Computed values

With DFT-HSE06, we obtain for YV3O9 (space group P21/m, No. 11) a theoretical direct gap Eg^dir of 4.44 eV, a density of 3.91 g/cm³ and a formation energy with respect to competing phases of 62 meV per atom.
With HSE06+D3, we obtain for CuTiPS5 (space group P-1, No. 2) a theoretical direct gap Eg^dir of 1.48 eV, a density of 3.20 g/cm³ and a formation energy with respect to competing phases of 0 meV per atom.
Calculations on Sr2VMoO6 (space group Fmm2, No. 42) with DFT-HSE06 yield a theoretical direct gap Eg^dir of 1.34 eV.
Calculations on Rb2SrCuCl5 (space group Cmc21) with DFT-HSE06 yield a theoretical direct gap Eg^dir of 3.98 eV and a theoretical band gap including spin-orbit coupling of 3.93 eV.
Calculations on SrTa2N4 (space group Cmcm, No. 63) with DFT-HSE06 yield a theoretical direct gap Eg^dir of 1.43 eV, a theoretical band gap including spin-orbit coupling of 1.15 eV and a theoretical direct gap Eg,dir with spin-orbit coupling included of 1.43 eV.
With DFT-HSE06, we obtain for MgCr2O2(PO4)2 (space group P1) a theoretical direct gap Eg^dir of 1.37 eV.
With DFT-HSE06, we obtain for LiMgAlH6 (space group P321, No. 150) a theoretical direct gap Eg^dir of 4.76 eV and a theoretical band gap including spin-orbit coupling of 4.54 eV.
Calculations on HgMnCl4 (space group R-3m) with DFT-HSE06 yield a theoretical direct gap Eg^dir of 3.43 eV and a theoretical band gap including spin-orbit coupling of 3.42 eV.
With r2SCAN-L, we obtain for SiI4 (space group Pa-3, No. 205) a theoretical direct gap Eg^dir of 2.97 eV.
With r2SCAN+U, we obtain for FeV3O8 (space group Cm, No. 8) a theoretical direct gap Eg^dir of 0.89 eV.
Calculations on orthorhombic Sr2Ge (space group Pnma) with DFT-HSE06 yield a theoretical direct gap Eg^dir of 0.81 eV and a theoretical band gap including spin-orbit coupling of 0.81 eV.
With r2SCAN+rVV10, we obtain for Ba2GeAsN (space group P21/m, No. 11) a theoretical direct gap Eg^dir of 0.39 eV.
With DFT-HSE06, we obtain for MoTe2O7 (space group P21/c, No. 14) a theoretical direct gap Eg^dir of 4.10 eV and a theoretical band gap including spin-orbit coupling of 4.02 eV.
Calculations on CrZrF6 (space group I4/mmm, No. 139) with GW (G0W0 from r2SCAN) yield a theoretical direct gap Eg^dir of 5.00 eV, a theoretical band gap including spin-orbit coupling of 4.92 eV, a quasiparticle residue at the top of the valence band of 0.72 and a Z_CBM of 0.79.
Calculations on CuB3SeS3 (space group Immm, No. 71) with DFT-HSE06 yield a theoretical direct gap Eg^dir of 1.87 eV.
Calculations on argyrodite-type Ag7AsS6 (r2SCAN-optimized structure) with HSE06 with spin-orbit coupling yield a theoretical direct gap Eg^dir of 1.45 eV.
With DFT-HSE06, we obtain for MgSe (space group Pa-3, No. 205) a theoretical direct gap Eg^dir of 2.68 eV and a theoretical band gap including spin-orbit coupling of 2.57 eV. When MgSe (zinc blende, F-43m) is measured, the band gap is 4.05 eV (300 K).
Calculations on NaBiS2 (space group R-3m, No. 166) with DFT-HSE06 yield a theoretical direct gap Eg^dir of 2.25 eV, a theoretical band gap including spin-orbit coupling of 1.49 eV and a theoretical direct gap Eg,dir with spin-orbit coupling included of 1.61 eV. In the lab, NaBiS2 (alloy, Fm-3m) shows a band gap of 1.4 eV (nanostructure, optical absorption).
Calculations on K3La2YS6 (space group C2/m, No. 12) with DFT-HSE06 yield a theoretical direct gap Eg^dir of 3.63 eV and a theoretical band gap including spin-orbit coupling of 3.38 eV.
With DFT-HSE06, we obtain for Sr4Bi2O (space group I4/mmm) a theoretical direct gap Eg^dir of 1.60 eV, a theoretical band gap including spin-orbit coupling of 0.86 eV and a theoretical direct gap Eg,dir with spin-orbit coupling included of 1.05 eV.
Calculations on MnSO4 (space group Cmcm) with B3LYP yield a theoretical direct gap Eg^dir of 5.84 eV.
With DFT-HSE06, we obtain for Ni3TiSb2(PO4)6 (space group R3, No. 146) a theoretical direct gap Eg^dir of 2.57 eV and a theoretical band gap including spin-orbit coupling of 2.47 eV.
With DFT-HSE06, we obtain for ordered Sr0.5Ca0.5CrO4 (space group I-4m2, No. 119) a theoretical direct gap Eg^dir of 3.79 eV and a theoretical band gap including spin-orbit coupling of 3.79 eV.
With DFT-r2SCAN, we obtain for CdSiN2 (space group Pna21, No. 33) a theoretical direct gap Eg^dir of 2.51 eV.
Calculations on tetragonal ZrOS (space group P4/nmm, No. 129) with DFT-HSE06 yield a theoretical direct gap Eg^dir of 1.66 eV and a theoretical band gap including spin-orbit coupling of 1.61 eV.
Calculations on K3RhO3 (space group P-1) with DFT-HSE06 yield a theoretical direct gap Eg^dir of 2.63 eV and a theoretical band gap including spin-orbit coupling of 2.59 eV.
With DFT-HSE06, we obtain for Mg2MnSc2S6 (space group C2/m, No. 12) a theoretical direct gap Eg^dir of 2.42 eV.
Calculations on orthorhombic HoAlO3 with GW (G0W0 from r2SCAN) (remark: 4f levels left out) yield a theoretical direct gap Eg^dir of 8.79 eV, a quasiparticle residue at the top of the valence band of 0.80 and a Z_CBM of 0.85.
With DFT-HSE06, we obtain for GaGe2Si15Te2 (space group Cmc21, No. 36) a theoretical direct gap Eg^dir of 1.04 eV.
With DFT-HSE06, we obtain for BaCa2ZnSe4 (space group Cmcm, No. 63) a theoretical direct gap Eg^dir of 2.93 eV and a theoretical band gap including spin-orbit coupling of 2.49 eV.
Calculations on BaFe2(PO4)2 (space group P1, No. 1) with DFT-HSE06 yield a theoretical direct gap Eg^dir of 3.66 eV. In the lab, BaFe2(PO4)2 (R-3) shows an optical gap of 1.5 eV (optical spectroscopy).
Calculations on Cs2NaNbOF5 (space group I4mm) with DFT-HSE06 yield a theoretical direct gap Eg^dir of 3.25 eV.